[PBE+U] berthierite (FeSb2S4): spin magnetic moment of Fe = 3.48 Bohr magnetons
[BLYP] inverse Heusler Fe2CoGa: spin magnetic moment of Fe = 2.57 Bohr magnetons, spin magnetic moment of Co = 1.18 Bohr magnetons
[AM05] Fe2Mo3O8 (P63mc, No. 186): spin magnetic moment of Fe = 3.23 Bohr magnetons, spin magnetic moment of Mo = 0.06 Bohr magnetons [measured: ordered moment = 4.6 μB (for Fe, 4.2 K, neutron powder diffraction)]
[vdW-DF2] L12 FeNi3: spin magnetic moment of Fe = 2.92 Bohr magnetons, spin magnetic moment of Ni = 0.68 Bohr magnetons [measured: ordered moment = 2.97 μB (Cu3Au type, for Fe, ordered, neutron diffraction), ordered moment = 0.62 μB (Cu3Au type (L1_2), for Ni, 298 K, neutron diffraction and magnetization)]